Computed values

## BaYAgSe3 (Cmcm)
r2SCAN+rVV10 results
volume: 26.7 Å³/atom
lab value: volume = 26.36 Å³/atom (diffraction)

## Hf4Pd (#139)
r2SCAN results
volume: 20.7 Å³/atom

## MgN5Ti4 (#71)
r2SCAN results
volume: 9.5 Å³/atom

## Bi2SeTe2 (#71)
LDA results
volume: 32.3 Å³/atom

## C9H5F3MoO3 (#1), at 4 GPa
r2SCAN+D3(BJ)-ATM results
volume: 9.9 Å³/atom
lab value: C9H5F3MoO3 (P1) at ambient pressure: volume = 12.06 Å³/atom (123 K, diffraction)

## Co3Fe2Ni2 (#160)
PBEsol results
volume: 10.6 Å³/atom

## 3R-CS2Ta2 (#166)
r2SCAN+rVV10 results
volume: 15.9 Å³/atom

## AgPuRbTe3 (#63)
r2SCAN+rVV10 results
volume: 33.8 Å³/atom